We ran DFT (PBE) on Heusler GeMnRh2 (Fm-3m) and found that its volumetric mass density is 9.88 g/cc, its signed distance to the hull of all other phases (positive above) is -18 meV per atom, its cohesive energy E_c is 5.18 eV per atom and its DOS at the Fermi level is 0.53 per eV per atom.

We ran TPSS on Al3Si (P63/mmc) and found that its ΔE_f is 0.1 eV per atom.

When CoI3O9 (R-3) is calculated with r2SCAN+rVV10, the atomic volume is 15 Å^3/atom.

When IrO4W (Cmmm) is calculated with DFT (PBE), the ΔE_f is -1.4 eV per atom.

When Ge2Pt2Sr (I4/mmm) is calculated with DFT (r2SCAN), the volumetric mass density is 10.30 g/cc, the cohesive energy E_c is 4.97 eV per atom and the DOS at the Fermi level is 0.49 per eV per atom.

We ran DFT (r2SCAN) on URhGe (uranium rhodium germanide) (Pnma) and found that its theoretical band-gap energy is 0.0 eV. When URhGe (Pnma) is measured, the band gap is 0 eV (a metal, no gap).

We ran DFT (PBEsol) on half-Heusler lithium zinc arsenide (F-43m) and found that its conduction-band effective mass is 0.05 mₑ.

When Rb2NiF6 (rubidium hexafluoronickelate(IV)) (Fm-3m) is calculated with DFT (PBEsol), the unit-cell edge length a is 8.411 Å, the volumetric mass density is 3.836 g/cc and the mean distance to the closest neighbouring atom is 2.055 Å. In the lab, it shows a = 8.462 Å (diffraction).